DFT results

When orthorhombic HoMnSi [Pnma, No. 62] is calculated with r2SCAN, the average volume per atom is 19 Å³/atom.
When monoclinic C7H4N2O2Se [P21, No. 4] is calculated with r²SCAN+rVV10, the average volume per atom is 12 Å³/atom. In experiments on it, the volume is 12.51 Å³/atom (273 K, diffraction).